Simulation summary

Calculations on Bi2Se3 in C2/m with r²SCAN+rVV10 yield a band gap pressure coefficient of -90.5 meV/GPa, a calculated bandgap volume deformation potential αV of 2.07 eV, a calculated change in the smallest direct energy gap per unit volumetric strain of 1.86 eV and a B of 22.9 GPa. In experiments on Bi2Se3 (R-3m), the bulk modulus is 32.9 GPa (powder, equation-of-state fit).
With r2SCAN meta-GGA, we obtain for the potassium magnesium phosphide KMgP in P4/nmm, tetragonal a band gap pressure coefficient of 162 meV/GPa, a calculated bandgap volume deformation potential αV of -5.30 eV, a calculated change in the smallest direct energy gap per unit volumetric strain of -5.61 eV and a B of 32.8 GPa.
Calculations on indium arsenate in I4₁/a, tetragonal with r2SCAN meta-GGA yield a band gap pressure coefficient of 52.5 meV/GPa, a calculated bandgap volume deformation potential αV of -7.99 eV, a calculated change in the smallest direct energy gap per unit volumetric strain of -7.91 eV and a B of 152 GPa.
Calculations on NaSn₂(AsO₄)₃ in R3̄c, rhombohedral with r2SCAN meta-GGA yield a band gap pressure coefficient of 84.0 meV/GPa, a calculated bandgap volume deformation potential αV of -8.05 eV, a calculated change in the smallest direct energy gap per unit volumetric strain of -8.05 eV and a B of 95.8 GPa.
Calculations on C₁₂H₉CdN₃O₄ in P1̄, triclinic with r²SCAN+rVV10 yield a band gap pressure coefficient of -43.9 meV/GPa, a calculated bandgap volume deformation potential αV of 0.78 eV, a calculated change in the smallest direct energy gap per unit volumetric strain of 0.41 eV and a B of 17.7 GPa.
With r²SCAN+U, we obtain for the manganese aluminum oxide Mn₂AlO₄ in Pnma, orthorhombic a band gap pressure coefficient of -14.3 meV/GPa, a calculated bandgap volume deformation potential αV of 1.93 eV, a calculated change in the smallest direct energy gap per unit volumetric strain of 1.78 eV, a slope of ln(magnetic moment) vs. ln(volume) of 0.14 and a B of 135 GPa.
Calculations on RbCl3 in Pnma with r²SCAN+rVV10 yield a band gap pressure coefficient of -14.6 meV/GPa, a calculated bandgap volume deformation potential αV of 0.22 eV, a calculated change in the smallest direct energy gap per unit volumetric strain of 0.02 eV and a B of 15.3 GPa.
Calculations on C₁₂H₁₁N₃OS in P1̄, triclinic with r²SCAN+rVV10 yield a band gap pressure coefficient of -73.3 meV/GPa, a calculated bandgap volume deformation potential αV of 1.00 eV, a calculated change in the smallest direct energy gap per unit volumetric strain of 1.01 eV and a B of 13.7 GPa.
Calculations on SrLaAgTe2Se in Cmcm with r²SCAN+rVV10 yield a band gap pressure coefficient of -50.2 meV/GPa, a calculated bandgap volume deformation potential αV of 2.21 eV, a calculated change in the smallest direct energy gap per unit volumetric strain of 1.30 eV and a B of 44.1 GPa.
With r²SCAN+U, we obtain for MgFeV(P₂O₇)₂ in P1, triclinic a band gap pressure coefficient of -23.5 meV/GPa, a calculated bandgap volume deformation potential αV of 1.41 eV, a calculated change in the smallest direct energy gap per unit volumetric strain of 0.89 eV, a slope of ln(magnetic moment) vs. ln(volume) of 0.05 and a B of 60.1 GPa.
Calculations on Ba₃Al₂(HPO₃)₆ in R3̄, rhombohedral with r2SCAN meta-GGA yield a band gap pressure coefficient of -14.3 meV/GPa, a calculated bandgap volume deformation potential αV of 0.96 eV, a calculated change in the smallest direct energy gap per unit volumetric strain of -0.03 eV and a B of 66.9 GPa.
With r²SCAN+rVV10, we obtain for C₁₂H₈Cl₃NO₂S in P1̄, triclinic a band gap pressure coefficient of -80.9 meV/GPa, a calculated bandgap volume deformation potential αV of 0.84 eV, a calculated change in the smallest direct energy gap per unit volumetric strain of 0.98 eV and a B of 10.4 GPa.
With r2SCAN meta-GGA, we obtain for alpha-indium iodate a band gap pressure coefficient of -67.8 meV/GPa, a calculated bandgap volume deformation potential αV of 1.66 eV, a calculated change in the smallest direct energy gap per unit volumetric strain of 1.43 eV and a B of 24.4 GPa.
Calculations on chromium arsenate in Cmcm, orthorhombic with r²SCAN+U yield a band gap pressure coefficient of 21.8 meV/GPa, a calculated bandgap volume deformation potential αV of -2.37 eV, a calculated change in the smallest direct energy gap per unit volumetric strain of -2.37 eV, a slope of ln(magnetic moment) vs. ln(volume) of 0.12 and a B of 109 GPa.
Calculations on ordered Cd₀.₇₅Zn₀.₂₅O in Cmmm, orthorhombic with r2SCAN meta-GGA yield a band gap pressure coefficient of 2.7 meV/GPa, a calculated bandgap volume deformation potential αV of -0.37 eV, a calculated change in the smallest direct energy gap per unit volumetric strain of -0.40 eV and a B of 140 GPa.
Calculations on Ba₂TaO₃N in Cmcm, orthorhombic with r2SCAN meta-GGA yield a band gap pressure coefficient of -5.1 meV/GPa, a calculated bandgap volume deformation potential αV of 0.59 eV, a calculated change in the smallest direct energy gap per unit volumetric strain of 0.59 eV and a B of 117 GPa.